Computed values

Crystal & Space group & Theory & Result & measured \\
\hline
Li2MgIrO4 & P2/m & HSE06 & largest magnitude of the magnetisation integrated over one Ir-centred atomic sphere 0.51 μB & - \\
MgZnNiF₆ & P3̄1c, #163 & HSE06 & largest magnitude of the magnetisation integrated over one Ni-centred atomic sphere 1.78 μB & - \\
O′3-type Na₃Co₂SbO₆ & - & HSE06 & largest magnitude of the magnetisation integrated over one Co-centred atomic sphere 2.64 μB & ordered moment = 1.79 μB (for Co, 1.5 K, neutron powder diffraction) \\
NaMnGe₂O₆ & C2/c, #15 & HSE06 & largest magnitude of the magnetisation integrated over one Mn-centred atomic sphere 3.35 μB & ordered moment = 1.92 μB (for Mn, 3 K, neutron powder diffraction) \\
K₂TlUBr₆ & C2/m, #12 & HSE06 & largest magnitude of the magnetisation integrated over one U-centred atomic sphere 2.78 μB & - \\
Ba₂MnCl₆ & P2₁/c, #14 & HSE06 & largest magnitude of the magnetisation integrated over one Mn-centred atomic sphere 4.46 μB & - \\
V₂O₂IBr & Pmm2, #25 & HSE06 & largest magnitude of the magnetisation integrated over one V-centred atomic sphere 1.54 μB & - \\
VH2P3O10 & P21/c & HSE06 & largest magnitude of the magnetisation integrated over one V-centred atomic sphere 1.54 μB & - \\